Formula	Space group	Case	Method	Remark	Result	experiment
Ba$_{2}$MgSeO$_{6}$	No. 225	-	r2SCAN+D4	-	calculated minimum direct energy gap 1.571 eV	-
ThSi2-type YSi2	I41/amd	-	r²SCAN	-	a 3.977 Å; unit-cell edge length c 14.55 Å; ρ$_{calc}$ 4.186 g/cm^3; mean nearest-neighbour (NN) spacing 2.582 Å	a = 4.04, c = 13.42 Å (alpha-ThSi2 type), density 4.39 g/cm³ (tetragonal, theoretical density)
ZrRh2	P63/mmc	-	r²SCAN	-	mean atomic volume 16.0 A^3/atom	-
MnRu2Ga2Ge	P4mm	-	r²SCAN	-	G-modulus 58 GPa; elastic modulus 154 GPa	-
Fm-3m RbH(100) on Amm2 La4O4Se3(100)	-	-	r2SCAN+rVV10	-	work per unit area to separate the interface into two free surfaces 0.40 J/m²; smallest cross-interface atomic separation 2.46 Å; potential step due to the interface dipole -0.78 eV	-
Sr$_{2}$Eu(AsO$_{4}$)$_{2}$	No. 166	-	r²SCAN	-	ε″ (interband, 0.5 eV) 0.03; ε″ (interband, 0.75 eV) 0.02; ε″ (interband, 1 eV) 0.02; ε″ (interband, 1.25 eV) 0.04; ε″ (interband, 1.5 eV) 0.17; ε″ (interband, 2 eV) 0.27	-
UReB$_{3}$	No. 194	U-site Zr, 1 in 6	TM	-	density of states N(E) averaged over approximately E$_{F}$ ± 0.4 eV 0.555 states/eV per atom	-
MgIr4Sn6	I-42m	-	r²SCAN	-	Ir 5d partial density of states at the Fermi level per eV per Ir atom 0.17; Sn 5s partial density of states at the Fermi level per eV per Sn atom 0.021; Sn 5p partial density of states at the Fermi level per eV per Sn atom 0.15	-
SnC	No. 156	+2.4% biaxial strain in the (0001) plane	HSE06	-	calculated E$_{gap}$ 1.30 eV	-
Ag$_{2}$HgI$_{3}$Br	No. 8	-	r2SCAN+rVV10	-	m$_{e}$* along b 0.21 m₀; m$_{e}$* (13° from [10$\bar{1}$]) 0.28 m₀; m$_{e}$* (7° from [101]) 0.39 m₀	-
C8H17NSSi	P-1	-	r2SCAN+rVV10	-	mean atomic volume 9.6 A^3/atom	-
MgZrPd$_{4}$Zn$_{2}$	No. 123	-	r²SCAN	-	mean atomic volume 15.5 A^3/atom	-
Pt$_{2}$AgZn	No. 166	-	r²SCAN	-	mean imaginary part of the interband dielectric function from 800 to 2500 nm 17	-
Ti$_{6}$NiSn$_{2}$	No. 189	-	r²SCAN	-	Ni-site V$_{zz}$ 6.27 ×10²¹ V/m²; Ni quadrupolar asymmetry parameter η$_{Q}$ 0.04; unsigned quadrupole coupling constant (QCC) of Ni 24.6 MHz; highest nuclear quadrupole resonance frequency of nickel 12.3 MHz; Sn-site V$_{zz}$ 17.6 ×10²¹ V/m²; Sn quadrupolar asymmetry parameter η$_{Q}$ 0.03	-
ZrNiSn half-Heusler	-	-	r2SCAN+SOC	The undoped crystal's own electrons and holes change the coefficient by 10 μV/K or more up to 10¹⁸ per cm³ at 600 K and up to 10²⁰ at 900 K, and the second set's often at heavier doping and lower temperature too. Those values, of which some even have their sign reversed, hang on the gap, and on giving electrons and holes the same relaxation time. HSE06 gives these bands a gap of 0.58 eV	number density of carriers of each sign without doping at 300 K 6.3e+14 cm⁻³; number density of carriers of each sign without doping at 600 K 6.5e+17 cm⁻³; number density of carriers of each sign without doping at 900 K 8.7e+18 cm⁻³	-
BaSr3Bi4O12	P1	-	r2SCAN+SOC	The undoped crystal's own electrons and holes change the coefficient by 10 μV/K or more up to 10¹⁸ per cm³ at 600 K and up to 10¹⁹ at 900 K, and the second set's often at heavier doping and lower temperature too. Those values, of which some even have their sign reversed, hang on the gap, and on giving electrons and holes the same relaxation time. r2SCAN usually makes a gap too narrow. HSE06 gives these bands a gap of 0.96 eV	number density of carriers of each sign without doping at 300 K 7.5e+14 cm⁻³; number density of carriers of each sign without doping at 600 K 4.2e+17 cm⁻³; number density of carriers of each sign without doping at 900 K 4.8e+18 cm⁻³	-
Hf$_{3}$Pt–a-Al$_{2}$O$_{3}$ interface	-	-	r²SCAN	a learned potential made the glass; this method failed a lab check: effective work function on HfO₂	effective work function 3.802 eV	-
(100) ErPtAl surface	No. 62	Er-terminated, with Al beneath	r²SCAN	-	specific surface energy 1.53 J/m²	-
La$_{3}$Cu$_{3}$Ga	No. 63	-	r²SCAN	-	density of states at the Fermi energy 0.83 per eV per atom	-
MgB$_{2}$O$_{4}$	No. 87	-	HSE06	-	mean atomic volume 9.7 A^3/atom	-
In$_{4}$HgSeTe$_{2}$	No. 10	at 2 GPa	GGA-PBEsol	-	lowest Γ-point phonon frequency excluding acoustic modes (imaginary reported as negative) 27.22 cm^-1	-
MnV$_{2}$TeO$_{7}$	No. 2	-	r2SCAN+U	-	mean atomic volume 13.1 A^3/atom	volume 13.02 Å³/atom (295 K, diffraction)
wurtz-stannite Cu$_{2}$ZnSiS$_{4}$(010)/trigonal BaMg$_{2}$Bi$_{2}$(10$\bar{1}$1) interface	-	-	r2SCAN+rVV10 with HSE06 band edges	-	valence band step from BaMg$_{2}$Bi$_{2}$ to Cu$_{2}$ZnSiS$_{4}$ -2.01 eV; conduction band step from BaMg$_{2}$Bi$_{2}$ to Cu$_{2}$ZnSiS$_{4}$ 0.12 eV	-
KHg2Br5	P21/m	-	r2SCAN+rVV10	-	energy above the hull (EAH) 29 meV/atom; cohesion energy 2.11 eV/atom; ρ$_{calc}$ 5.31 g/cm^3; SOC-corrected formation energy -0.882 eV/atom	-